Simulation summary

We ran r2SCAN on the Li4Ba(10-11) surface [#194] (Li-terminated, with Li and 2 Li beneath and, on the other side, Li-terminated, with 2 Li beneath) and found that its mean surface energy is 0.41 J/m² and its mean tensile surface stress averaged over directions is 0.2 N/m.
We ran r²SCAN+U on Be3Mn4Ge3O12S [#218] and found that its mean Bader basin volume (Be) is 1.4 Å³, its mean Bader basin volume (Mn) is 13.1 Å³, its mean Bader basin volume (Ge) is 7.9 Å³, its mean Bader basin volume (O) is 15.6 Å³ and its mean Bader basin volume (S) is 35.1 Å³.
We ran RPA@r²SCAN on Ta2Pd2AlIn [#115] and found that its formation energy is -0.19 eV/atom.
When a V_Sn[0] center in tritin tetroxide (Sn3O4) [#14] (Wyckoff position 4e at (0.33, 0.0, 0.71), Sn-rich limit) is calculated with r²SCAN+rVV10, the formation energy is 5.11 eV.
We ran r2SCAN on Hf2B2Bi [#187] and found that its theoretical band gap is 0.00 eV.
When monoclinic Ga4GeO8 (20-1) covered by MgCu2-type YNi2 (111) is calculated with r²SCAN+rVV10, the shortest distance across is 2.11 Å and the interface dipole is -3.15 eV.
We ran HSEsol on CdSiO3 [P21/c] (+1% uniaxial strain along [010]) and found that its electron effective mass is 0.38 m_e.
When VPd9Sb2 [P4/mmm] is calculated with r2SCAN, the states at Fermi level with spin-orbit coupling is 0.63 per eV per atom.
When AlB2-type zirconium diboride [#191] is calculated with r2SCAN, the resistivity from phonons at 300 K (in the basal plane) is 4.866 μΩ cm, the electron-phonon coupling constant λ is 0.126 and the electrons' mean free path at 300 K is 46.83 nm. In experiments on it, the resistivity is 9 μΩ cm.
We ran HSE06 with spin–orbit coupling on free holes in stannite Ag2CdGeSe4 and found that its highest power factor over relaxation time (with a coefficient of at least 100 microvolt per K, 300 K) is 8.1 ×10¹⁰ W/(m K² s).
When Fe2MnAl [I4mm] is calculated with r2SCAN, the magnetic moment is 0.00 μB/atom. In experiments on Fe2MnAl (Fm-3m), the saturation moment per atom is 0.3425 μB (2 K, spontaneous magnetization).
We ran r2SCAN on SbB2O4F [#145] and found that its elastic constant (C11) is 137 GPa, its elastic constant (C12) is 33.3 GPa, its elastic constant (C13) is 41.7 GPa, its elastic constant (C33) is 217 GPa, its elastic constant (C44) is 51.8 GPa and its elastic constant (C14) is -3.3 GPa.
When Ga on In's site in CuAu-ordered InGaP2 [P-4m2] (in the growth that favours it most) is calculated with r²SCAN with HSE06 band edges, the formation energy with Fermi level at valence band top (charge 0) is -0.01 eV.
When LiTlS [R-3m] is calculated with vdW-DF-cx, the density is 5.87 g/cm³ and the energy above competing phases is 20 meV/atom.
We ran r²SCAN and r²SCAN+rVV10 on TeSe2 [#5] (remark: signs depend on the cell's orientation) and found that its ions' part of the Pockels coefficient (r22) is -10.8 pm/V, its ions' part of the Pockels coefficient (r61) is 1.36 pm/V, its ions' part of the Pockels coefficient (r12) is -0.51 pm/V, its ions' part of the Pockels coefficient (r63) is 2.77 pm/V, its ions' part of the Pockels coefficient (r32) is -1.99 pm/V and its ions' part of the Pockels coefficient (r43) is -1.68 pm/V.
We ran r2SCAN on the S 2p photoelectron line of Zr9V4S [#63] (reference: 2H-TaS2, in space group 194) and found that its binding energy from the Fermi level is 163.05 eV, its binding energy shift is 2.24 eV, its initial state part of the shift is 2.08 eV and its screening part of the shift is 0.17 eV.
We ran r2SCAN on CaCoRhGe2 [#119] and found that its plasma frequency is 3.65 eV, its rms Fermi velocity is 5.31 ×10⁵ m/s, its resistivity times mean free path is 20.3 ×10⁻¹⁶ Ω m², its lowest plasma frequency is 3.24 eV, its highest plasma frequency is 4.37 eV and its resistivity times mean free path along best axis is 15.7 ×10⁻¹⁶ Ω m².
When Zr2PdSi2 [#71] is calculated with r2SCAN, the lowest optical phonon at the zone centre (negative if imaginary) is 137.1 cm⁻¹.
We ran PBEsol on SnSi3CGe3 [#38] and found that its formation energy is 0.37 eV/atom.
We ran r2SCAN on cubic double perovskite Ba2MgOsO6 and found that its volume is 13.2 Å³/atom.
We ran r2SCAN on 3R-silver indium oxide (uniaxial strain ε = +1% along [11-20]) and found that its lowest optical phonon at the zone centre (negative if imaginary) is 81.93 cm⁻¹.
We ran HSE06 on n-type carriers in LiTbO2 [#62] and found that its Seebeck coefficient at 600 K (doping 1e+18 per cm³) is -645 μV/K, its Seebeck coefficient at 600 K (doping 1e+19 per cm³) is -447 μV/K, its Seebeck coefficient at 600 K (doping 1e+20 per cm³) is -256 μV/K and its Seebeck coefficient at 600 K (doping 1e+21 per cm³) is -100 μV/K.
We ran r²SCAN+rVV10 on La3MgAlSe7 [#173] (600 K) and found that its lattice thermal conductivity (a) is 0.70 W/(m K), its lattice thermal conductivity (b) is 0.70 W/(m K) and its lattice thermal conductivity (c) is 1.1 W/(m K).
We ran r2SCAN on SrNi3Au2 [#191] and found that its resistivity times mean free path along worst axis is 18.9 ×10⁻¹⁶ Ω m² and its spin polarisation of current is 43 %.
When LaFeGa3 [#221] is calculated with r2SCAN, the magnetic moment is 0.00 μB/atom.
When Fr2PdAs2 [#63] is calculated with r²SCAN+rVV10 shifted to the HSE06 gap, the theoretical onset above band gap is 0.62 eV, the onset of direct absorption at 10 per μm is 2.11 eV, the direct absorption at 589 nm is 9.6 per μm and the efficiency of an ideal solar cell 0.5 μm thick by direct absorption is 14.9 %.
When Gd4GaSbS9 [Aea2] is calculated with r2SCAN, the electron density of states mass is 3.9 m_e, the effective density of conduction states at 300 K is 1.9e+20 per cm³, the distance to the next conduction band of its spin is 0.00 eV, the hole mass is 3.3 m_e, the hole density of states mass is 5.2 m_e and the effective density of valence states at 300 K is 3e+20 per cm³.
When Li2ZnGeS4 [Pc] (at 600 K) is calculated with r2SCAN, the lattice thermal conductivity is 3.5 W/(m K), the isotopically pure lattice thermal conductivity is 3.5 W/(m K), the lattice thermal conductivity in 100 nm grains is 2.3 W/(m K), the lattice thermal diffusivity is 1.8 mm²/s, the isochoric heat capacity is 1.99 MJ/(m³ K) and the heat capacity weighted anharmonic linewidth percent of frequency is 3.9.
When YRuSi [#62] is calculated with r2SCAN, the bulk modulus is 138 GPa.
We ran r2SCAN on Li2RaSiS4 [#121] and found that its electron effective mass is 0.46 m_e.
When ScCoNiP2 [#119] is calculated with r2SCAN, the interband ε2 (3 eV) is 12 and the interband ε2 (5 eV) is 9.2.
We ran a test of r²SCAN's magnetic order (no splitting calculated) on Ba2Sr2MnFeTa2O12 [#12] (remark: not an altermagnet) and found that its mean altermagnetic splitting in HSE06 is 0.000 eV.